Crystal & Symmetry & Case & lab value & Theory & Remark & Result \\
\hline
SrNiPt & P63/mmc & - & - & DFT-r2SCAN & - & energy above the convex hull 96 meV per atom; E_coh per atom 4.55 eV per atom; electronic density of states at the Fermi level N(EF) 0.32 per eV per atom; γ_band 2.22 mJ/(mol K²); density 8.74 g/cm³; formation enthalpy with spin-orbit coupling -0.482 eV per atom \\
BaCr2RuO6 & C2/m & - & - & PET-OMat, harmonic, on a structure that the potential relaxed and DFT didn't & - & first phononic band gap edge ratio from a machine-learned interatomic potential (upper/lower, 1 when there is no gap) 1.11; zero-point energy from a machine-learned potential 61.6 meV per atom; S_vib (298 K, MLIP) 200 J/(mol K) \\
Sr6Ni5O15 & R32 & - & - & r2SCAN+U, quasi-harmonic to first order, at constant pressure, with the electrons' part, if any & - & CP (r²SCAN+U, T = 300 K) 517 J/(mol K) \\
Ru2IrO6 & P-3m1 & - & - & PBEsol+DMFT & - & linear specific heat coefficient γ 9.639 mJ/(mol K²) \\
Pd2PtAl2 & Cmc21 & - & - & DFT-r2SCAN & - & energy above the convex hull 74 meV per atom; E_coh per atom 5.08 eV per atom; electronic density of states at the Fermi level N(EF) 0.30 per eV per atom; γ_band 3.50 mJ/(mol K²); density 10.43 g/cm³; formation enthalpy with spin-orbit coupling -0.854 eV per atom \\
glassy SiTeS (atomic ratio Si:Te:S = 25:50:25) & - & - & - & r2SCAN+rVV10 & a learned potential made the glass & phonon entropy at 300 K 4.58 k_B per atom; zero point energy EZP 36.3 meV per atom \\
diarsenic triselenide (As2Se3) & C2/m & - & As2Se3 (P21/c): standard entropy 193.8 J/(mol K) (298.15 K, integration of heat capacity measured from very low temperatures) & a learned potential, harmonic, on a structure that the potential relaxed and DFT didn't & - & first phononic band gap edge ratio from a machine-learned interatomic potential (upper/lower, 1 when there is no gap) 1; zero-point energy from a machine-learned potential 25.3 meV per atom; S_vib (298 K, MLIP) 196.0 J/(mol K) \\
body-centered cubic vanadium metal (V) & - & +1.5% [111] uniaxial strain & unstrained V (Im-3m): Sommerfeld coefficient 9.82 mJ/(mol K²) & PBEsol+DMFT & - & linear specific heat coefficient γ 5.580 mJ/(mol K²) \\
MgAu5In4 & P1 & - & - & DFT-r2SCAN & - & energy above the convex hull 81 meV per atom; E_coh per atom 3.11 eV per atom; electronic density of states at the Fermi level N(EF) 0.31 per eV per atom; γ_band 7.4 mJ/(mol K²); density 11.52 g/cm³; formation enthalpy with spin-orbit coupling -0.274 eV per atom \\
wurtzite zinc monoselenide (ZnSe) & - & - & ZnSe (F-43m): linear thermal expansion coefficient 7.1 10⁻⁶/K (300 K), linear thermal expansion coefficient 7.6 10⁻⁶/K (300 K), Grüneisen parameter 0.75 (high-temperature value, thermal expansion), heat capacity 49 J/(mol K) (300 K); ZnSe (zincblende, F-43m): linear thermal expansion coefficient 7.7 10⁻⁶/K (300 K) & DFT-PBEsol & - & softest optical mode frequency at q = 0 (negative if unstable) 50.97 cm-1; αV/3 (300 K) 7.078 ppm/K; linear thermal expansion coefficient perpendicular to the c axis at 300 K 7.361 ppm/K; linear expansion coefficient α∥c at 300 K 6.512 ppm/K; overall Grueneisen parameter (T = 300 K) 0.788; heat capacity at 300 K under constant pressure 47.54 J/(mol K) \\
Mg5Ga5Sn & P-6m2 & - & - & DFT-r2SCAN & - & energy above the convex hull 136 meV per atom; E_coh per atom 2.41 eV per atom; electronic density of states at the Fermi level N(EF) 0.29 per eV per atom; γ_band 7.6 mJ/(mol K²); density 4.39 g/cm³; formation enthalpy with spin-orbit coupling -0.048 eV per atom \\
BiCo2GaO5 & Pca21 & - & - & PET-OMat, harmonic, on a structure that the potential relaxed and DFT didn't & - & first phononic band gap edge ratio from a machine-learned interatomic potential (upper/lower, 1 when there is no gap) 1.01; zero-point energy from a machine-learned potential 55.5 meV per atom; S_vib (298 K, MLIP) 217.8 J/(mol K) \\
MnPt5As & P4/mmm & - & - & DFT-r2SCAN & - & energy above the convex hull 0.0 meV per atom; E_coh per atom 5.36 eV per atom; electronic density of states at the Fermi level N(EF) 0.40 per eV per atom; γ_band 6.65 mJ/(mol K²); density 16.59 g/cm³; formation enthalpy with spin-orbit coupling -0.397 eV per atom \\
Ca3Mg2Cu2As4 & P-3m1 & - & - & DFT-r2SCAN & - & isochoric molar heat capacity at 50 K 74 J/(mol K); isochoric molar heat capacity at 100 K 172 J/(mol K); isochoric molar heat capacity at 200 K 239 J/(mol K); isochoric molar heat capacity at 298 K 257 J/(mol K); isochoric molar heat capacity at 600 K 270 J/(mol K); isochoric molar heat capacity at 1000 K 273 J/(mol K) \\
Sr2MnPaS6 & P21/c & - & - & DFT-r2SCAN & - & energy above the convex hull 13 meV per atom; E_coh per atom 4.92 eV per atom; electronic density of states at the Fermi level N(EF) 0.07 per eV per atom; γ_band 1.5 mJ/(mol K²); density 4.58 g/cm³; formation enthalpy with spin-orbit coupling -1.839 eV per atom \\
CaNiAg & Imma & - & - & PBEsol+DMFT & - & linear specific heat coefficient γ 4.224 mJ/(mol K²) \\
Pd3Cu5Au3 & Cm & - & - & DFT-r2SCAN & - & energy above the convex hull 38 meV per atom; E_coh per atom 3.92 eV per atom; electronic density of states at the Fermi level N(EF) 0.28 per eV per atom; γ_band 7.3 mJ/(mol K²); density 13.09 g/cm³; formation enthalpy with spin-orbit coupling -0.109 eV per atom \\
La2MnCuAs2O2 & P-4m2 & - & - & DFT-r2SCAN & - & energy above the convex hull 0.0 meV per atom; E_coh per atom 5.37 eV per atom; electronic density of states at the Fermi level N(EF) 0.23 per eV per atom; γ_band 4.40 mJ/(mol K²); density 6.43 g/cm³ \\
TiTaC2 & P4/mmm & - & - & PBEsol+DMFT at 600 K with a fixed double counting & - & magnetic-ion character at the poorer band edge in DMFT, set to 0 if gapless or if a wide band determines the gap 0.00 %; electronic heat capacity coefficient by DMFT 2.92 mJ/(mol K²) \\
CaAgF3 & Pnma & - & - & DFT-r2SCAN & - & phonon entropy at 50 K 24.0 J/(mol K); phonon entropy at 100 K 61.0 J/(mol K); phonon entropy at 200 K 121.0 J/(mol K); phonon entropy at 298 K 164.0 J/(mol K); phonon entropy at 600 K 247.0 J/(mol K); phonon entropy at 1000 K 309.5 J/(mol K) \\
Hf5Mn4Ga & P4/mmm & - & - & DFT-r2SCAN & - & energy above the convex hull 133 meV per atom; E_coh per atom 4.88 eV per atom; electronic density of states at the Fermi level N(EF) 0.68 per eV per atom; γ_band 16.0 mJ/(mol K²); density 11.68 g/cm³; formation enthalpy with spin-orbit coupling -0.132 eV per atom \\
glassy ZrSiAlTiOx (Zr:Si:Al:Ti = 66:15:10:9) & - & - & - & r2SCAN+rVV10 & a learned potential made the glass & phonon entropy at 300 K 2.08 k_B per atom; zero point energy EZP 76.5 meV per atom \\
TiNbAs & Pnma & - & - & DFT-r2SCAN & - & energy above the convex hull 0.0 meV per atom; E_coh per atom 5.47 eV per atom; electronic density of states at the Fermi level N(EF) 0.49 per eV per atom; γ_band 3.45 mJ/(mol K²); density 7.16 g/cm³ \\
B11 TiCu & - & (110) biaxial strain, ε = -1.5% & unstrained Cu0.5Ti0.5 (alloy, amorphous): Sommerfeld coefficient 4.24 mJ/(mol K²) (melt-spun ribbon, pulse calorimetry) & PBEsol+DMFT & - & linear specific heat coefficient γ 3.236 mJ/(mol K²) \\